{"compound": "BaMgIn₂", "space_group": "Fm-3m", "method": "r2SCAN", "volume per atom [A^3/atom]": 29.9}
{"compound": "Ca₃Hf₂S₇", "space_group": "I4/mmm", "method": "PET-OMat-S (machine-learned potential)", "volume per atom [A^3/atom]": 24.2}
{"compound": "V₅GeSi₂", "space_group": "Fmmm", "method": "r2SCAN", "volume per atom [A^3/atom]": 13.1}
{"compound": "Ca₂VPt₇P₃", "space_group": "I-4m2", "method": "r2SCAN", "volume per atom [A^3/atom]": 16.8}
{"compound": "Ba2CuAgSb2", "space_group": "P-6m2", "system": "+2% uniaxial strain along [11-20]", "method": "HSE06", "volume per atom [A^3/atom]": 31.1}
{"compound": "nickelous oxide", "space_group": "R-3m", "system": "-2.25% uniaxial strain along [11-20]", "method": "LDA+U", "volume per atom [A^3/atom]": 8.2, "experiment": "unstrained NiO (Fm-3m): volume 9.11 Å³/atom (diffraction)"}
{"compound": "Y₃Zn", "space_group": "Cmcm", "method": "r2SCAN", "volume per atom [A^3/atom]": 28.6}
{"compound": "MgTi₅", "space_group": "P-6m2", "method": "r²SCAN+D3(BJ)-ATM", "volume per atom [A^3/atom]": 17.7}
{"compound": "Fe₂VAl", "space_group": "Fm-3m", "method": "r²SCAN+rVV10", "volume per atom [A^3/atom]": 11.2}
{"compound": "MoW3Ir2Ni2", "space_group": "Fmm2", "method": "PBEsol", "volume per atom [A^3/atom]": 13.9}
{"compound": "Nd₅Bi₃", "space_group": "P6₃/mcm", "method": "r²SCAN+rVV10", "volume per atom [A^3/atom]": 31.6}
{"compound": "ZrAuAl", "space_group": "P-6m2", "method": "r2SCAN", "volume per atom [A^3/atom]": 18.5}
{"compound": "Al₅P₃As₂", "space_group": "Imm2", "system": "at 1 GPa", "method": "PET-OMAD-S (machine-learned potential)", "volume per atom [A^3/atom]": 21.1}
{"compound": "MgSc₂SnO₆", "space_group": "R3", "method": "MACE-MPA-0 (machine-learned potential)", "volume per atom [A^3/atom]": 11.9}
{"compound": "TaRh2Ru", "space_group": "P4/mmm", "method": "LDA", "volume per atom [A^3/atom]": 14.0}
{"compound": "half-Heusler HfIrSb", "method": "r2SCAN", "volume per atom [A^3/atom]": 20.8}
{"compound": "AlB2-type magnesium diboride", "method": "PBEsol", "volume per atom [A^3/atom]": 9.5, "experiment": "volume 9.68 Å³/atom (diffraction)"}
{"compound": "MoSeTe", "space_group": "Pm", "system": "-0.5% biaxial strain in the (001) plane", "method": "r²SCAN+D3(BJ)", "volume per atom [A^3/atom]": 23.2}
{"compound": "BaAu10Bi", "space_group": "Pmmm", "method": "r2SCAN", "volume per atom [A^3/atom]": 21.5}
{"compound": "La₂PdAg₂Bi₄", "space_group": "P4/nmm", "method": "r²SCAN+rVV10", "volume per atom [A^3/atom]": 26.8}
{"compound": "PdCu₃", "space_group": "Pmm2", "method": "optB88-vdW", "volume per atom [A^3/atom]": 12.9, "experiment": "PdCu3 (P4/mmm): volume 12.50 Å³/atom (diffraction)"}
{"compound": "MgTi4O8", "space_group": "F-43m", "method": "PBEsol", "volume per atom [A^3/atom]": 11.4}
{"compound": "BaWF₈", "space_group": "P2₁/c", "method": "r2SCAN", "volume per atom [A^3/atom]": 14.7}
{"compound": "SrLa₂ZnO₅", "space_group": "I4/mcm", "method": "r2SCAN", "volume per atom [A^3/atom]": 14.8}